Calculations on TaCu5Zn4 (P4/mmm) with r2SCAN yield a real part of the relative permittivity at 633 nm of -11 and an imaginary part of the dielectric constant at a wavelength of 633 nm of 5.7.

Calculations on ordered MnTe0.75Se0.25 (P-6m2) with r2SCAN + spin-orbit coupling yield a MAE density of -0.58 MJ/m³ and a MAE of -0.17 meV per magnetic atom.

Calculations on LiEuPSe4 (Ama2) with r2SCAN yield a calculated band-gap energy of 0.1 eV. In the lab, it shows an optical gap of 2.0 eV (at an unstated temperature).

With r2SCAN+rVV10, we obtain for Tl4OsO5 (I4) a closest Os–O contact distance of 1.70 angstrom and a closest Tl–O contact distance of 2.42 angstrom.